r2SCAN+rVV10 predicts that orthorhombic Ba₂MnPuS₅ in #36 has a DOS effective mass md* of the conduction band of 13 m_0, an effective DOS Nc (T = 300 K) of 1.2e+21 cm^-3, an energy of the next same-spin conduction band above the lowest conduction band of 0.00 eV, a hole effective mass mh* of 4.1 m_0, a valence band DOS mass of 5.0 m_0 and a valence band effective density of states Nv at room temperature of 2.8e+20 cm^-3.
HSE06 gives Mg on Si's site next to Sc on Si's site in 4H-SiC in P63mc (remark: another spin is within 0.1 eV) a net magnetic moment of the defect with charge +1 of 4 Bohr magnetons, a net magnetic moment of the defect with charge 0 of 3 Bohr magnetons and a net magnetic moment of the defect with charge -1 of 2 Bohr magnetons.
vdW-DF2 predicts that β-FeSe in #129 has a Fe spin magnetic moment ms of 2.41 Bohr magnetons.
r2SCAN predicts that monoclinic CoPt₃ in #12 has a Fermi-level density of states of 0.97 per eV per atom.
r2SCAN+U predicts that Li2MnRh3O8 in R-3m has a net spin moment of 0.14 μ_B/atom.
MACE-MPA-0 (machine-learned potential) gives Pb2BeS3 in Immm a min. optical phonon freq. at Γ (imag. as negative) of -280.6 cm^-1.
r2SCAN predicts that NiTi6N3 in P21/m has a free-carrier plasma energy without interband screening of 2.28 eV, a minimum unscreened plasma energy over polarizations of 1.56 eV, a lowest-energy plasmon of 14.74 eV, a solar absorptance αs (opaque) of 44 %, a luminous transmittance of a 10 nm thick film of 25 % and an energy width ΔE of the hyperbolic window of 0.00 eV.
r2SCAN gives monoclinic Hf₃TiN in #12 an avg. Bader charge (Hf) of 0.39 e, an avg. Bader charge (Ti) of 0.83 e and an avg. Bader charge (N) of -1.98 e.
r2SCAN+rVV10 gives BaHfTe2 in P63/mmc an E_form of -1.15 eV per atom.
AM05 predicts that the (110) surface plane of tetragonal Sr₂Ca in #139 (5.8 Å thick film) has a DOS within ~0.2 eV of EF of 1.313 states/eV per atom.
r2SCAN gives Sr2Pd6AlP in R-3m an avg. Bader charge (Sr) of 1.45 e, an avg. Bader charge (Pd) of -0.75 e, an avg. Bader charge (Al) of 1.81 e and an avg. Bader charge (P) of -0.22 e.
RPBE gives the (001) surface of Lu6Y6Ni2CuGa3Ge6 in P21/m (remark: on (001), next to Cu and Y) a DFT-RPBE N₂ dissociation barrier relative to the adsorbed molecule of 1.08 eV and a transition-state energy ETS for dissociative adsorption of N₂ with the RPBE functional of -0.24 eV.
r2SCAN+U gives trigonal TiSnNbO₆ in #163 a vibrational Helmholtz free energy at 50 K of 66 meV/atom, a vibrational Helmholtz free energy at 100 K of 65 meV/atom, a vibrational Helmholtz free energy at 200 K of 57 meV/atom, a vibrational Helmholtz free energy at 298 K of 42 meV/atom, a vibrational Helmholtz free energy at 600 K of -40 meV/atom and a vibrational Helmholtz free energy at 1000 K of -204 meV/atom.
r2SCAN predicts that Ca3YZr2N6 in C2/m has a mean atomic volume of 13.8 A^3/atom.
r2SCAN+rVV10 gives Fm-3m ThGe(100) grown on R-3m KSmS₂(10-14) (remark: this method failed a lab check: work of separation) a work of interfacial separation of 1.43 J m-2.
r2SCAN+rVV10 gives Ba2OIF in Cmme a hole effective mass along the a axis of 1.7 m_0 and a mh* along b of 5.0 m_0.
r2SCAN+rVV10 gives orthorhombic C₈H₁₄I₂N₂ in #64 a DOS effective mass md* of the conduction band of 12 m_0, an effective DOS Nc (T = 300 K) of 1.1e+21 cm^-3, a gap to the next-higher conduction band of 0.00 eV, a hole effective mass mh* of 1.6 m_0, a valence band DOS mass of 4.5 m_0 and a valence band effective density of states Nv at room temperature of 2.4e+20 cm^-3.
r2SCAN gives orthorhombic YNiAl₅ in #63 an incompressibility of 81 GPa.
r2SCAN gives orthorhombic MgRhZn₄ in #51 a theoretical energy band gap of 0.00 eV.
r2SCAN+rVV10 gives triclinic C₇H₉ClN₄O₂ in #2 a mean atomic volume of 9.3 A^3/atom. Experiment gives it a volume of 9.88 Å³/atom (120 K, diffraction).
r2SCAN gives monoclinic Ca₃Al₂ in #15 a free-carrier plasma energy without interband screening of 2.75 eV, a minimum unscreened plasma energy over polarizations of 2.51 eV, a lowest-energy plasmon of 11.15 eV, a plasmonic quality factor −ε1/ε2 at 633 nm of 0.69, a solar absorptance αs (opaque) of 39 % and a luminous transmittance of a 10 nm thick film of 37 %.
r2SCAN, against HSE06's band edges predicts that Znᵢ in monoclinic Y₂MoO₆ in #15 has an energy separation between the deepest defect level and the nearest band edge of 1.04 eV.
r2SCAN predicts that monoclinic Sr₃Au₈In₃ in #12 has a rigidity modulus of 19.9 GPa, a Young's modulus E of 54.4 GPa, a transverse contraction ratio of 0.37, a density of 10.9 g cm⁻³, a bulk modulus of elasticity of 66.9 GPa and a universal anisotropy index A^U of 0.47.
HSE06 predicts that cubic Rb₃FeH₆ in #225 has a maximum site-projected spin moment of 1.135 Bohr magnetons.